{"formula": "RbS", "sg": "Immm", "xc": "r2SCAN+rVV10", "volume [Å³ per atom]": 36.4, "experiment": "RbS (R-3m): volume 39.38 Å³/atom (diffraction)"}
{"formula": "zinc-blende gallium monoarsenide", "case": "pressure: 3 GPa", "xc": "GGA-PBE", "volume [Å³ per atom]": 22.7, "experiment": "GaAs (F-43m) at ambient pressure: volume 22.59 Å³/atom (diffraction)"}
{"formula": "α-caesium chloride", "sg": "Pm-3m", "xc": "r²SCAN", "volume [Å³ per atom]": 35.3, "experiment": "volume 34.84 Å³/atom (diffraction)"}
{"formula": "InAl2PAs2", "sg": "P3m1", "case": "uniaxial strain ε = -0.75% along [1-100]", "xc": "GFN1-xTB (tight binding)", "volume [Å³ per atom]": 23.1}
{"formula": "BaHgO2", "sg": "R-3m", "case": "under biaxial strain of -1.5% in the (0001) plane", "xc": "PET-MAD-S 1.6+D3(BJ) (machine-learned potential)", "volume [Å³ per atom]": 23.1, "experiment": "unstrained BaHgO2 (P6322): volume 20.59 Å³/atom (diffraction)"}
{"formula": "EuCo2P2", "sg": "I4/mmm", "xc": "r²SCAN", "volume [Å³ per atom]": 15.4}
{"formula": "Cs2NiSb2", "sg": "Imma", "xc": "r²SCAN", "volume [Å³ per atom]": 66.3}
{"formula": "ordered Cd0.5Zn0.5S", "sg": "P-4m2", "case": "under biaxial strain of +1.2% in the (001) plane", "xc": "RPBE", "volume [Å³ per atom]": 24.0}